Simulation summary

## MgZn2Se3 (space group Cmc2_1)
r2SCAN meta-GGA results
magnetic moment: 0.00 μB per atom

## YSc5Rh4 (space group P4/mmm)
r2SCAN meta-GGA results
4d orbital population per Y atom (occupied states): 2.3
centroid of the occupied Y 4d PDOS (EF = 0): -0.96 eV
3d orbital population per Sc atom (occupied states): 1.7
centroid of the occupied Sc 3d PDOS (EF = 0): -2.41 eV
4d orbital population per Rh atom (occupied states): 8.4
centroid of the occupied Rh 4d PDOS (EF = 0): -2.95 eV

## Nb3Fe8Pt (space group P3m1)
r2SCAN meta-GGA results
saturation magnetisation μ_0M_s: 1.27 T
spin polarisation at the Fermi level: 8 %

## Ta2HfC (space group P6_3/mmc), external pressure of 15 GPa
r2SCAN meta-GGA results
mean atomic volume: 14.9 Å³/atom

## La4Te2I3 (space group P-3m1)
optB86b-vdW results
mean atomic volume: 36.2 Å³/atom

## ZnFeSn2O6 (space group P1)
r²SCAN+U and HSE06 results
remark: signs depend on the cell's orientation
e31 component of the piezoelectric stress tensor: -0.29 C/m2
e32 component of the piezoelectric stress tensor: -0.42 C/m2
e33 component of the piezoelectric stress tensor: -0.39 C/m2
e34 component of the piezoelectric stress tensor: -0.01 C/m2
e35 component of the piezoelectric stress tensor: -0.24 C/m2
e36 component of the piezoelectric stress tensor: -0.01 C/m2

## CdZnSe2 (space group Pmn21), holes
HSE06+SOC results
thermopower S with 1e+18 carriers/cm³ at 600 K: 567 μV K⁻¹
thermopower S with 1e+19 carriers/cm³ at 600 K: 372 μV K⁻¹
thermopower S with 1e+20 carriers/cm³ at 600 K: 197 μV K⁻¹
thermopower S with 1e+21 carriers/cm³ at 600 K: 77 μV K⁻¹

## Mg3RhBi (space group Pm)
r2SCAN meta-GGA results
mean Bader charge on magnesium atoms: 1.31 e
mean Bader charge on rhodium atoms: -2.60 e
mean Bader charge on bismuth atoms: -1.32 e

## ScNb3O9 (space group P2_1/m), (10-2) slab
r2SCAN meta-GGA results
γ_surf: 0.83 J/m²

## Sr2ZnRuO6 (space group C2/m)
r2SCAN meta-GGA results
mean atomic volume: 12.2 Å³/atom

## Ta5NbCN2 (space group P3m1)
SCAN results
remark: doubtful
density of states N(E) averaged over approximately EF ± 0.2 eV: 0.369 states/eV per atom

## SiCl3 (space group R-3), external pressure of 8 GPa
optPBE-vdW results
lowest Γ-point phonon frequency excluding acoustic modes (imaginary reported as negative): 66.47 cm⁻¹

## Pr2TeS2 (space group P-3m1)
r²SCAN+rVV10 results
ΔHf: -2.19 eV/atom

## CdZnTeSe (space group R3m)
r²SCAN+rVV10 results
formation energy relative to the convex hull: 32 meV/atom
crystal binding energy relative to isolated atoms: 2.70 eV/atom
mass per unit volume: 5.65 g/cm^3
DFT+SOC formation energy: -0.635 eV/atom

## MoTlOCl4 (space group C2), under biaxial strain of -0.75% in the (100) plane
vdW-DF-C09 results
mean atomic volume: 21.7 Å³/atom

## cobalt sulfate (space group F-43m)
HSE06 hybrid DFT results
maximum absolute local magnetic moment on Co (atomic-sphere integration): 2.57 Bohr magnetons
experiment: CoSO4 (Pnma): ordered moment 3.22 μB (for Co, 4.2 K, neutron diffraction)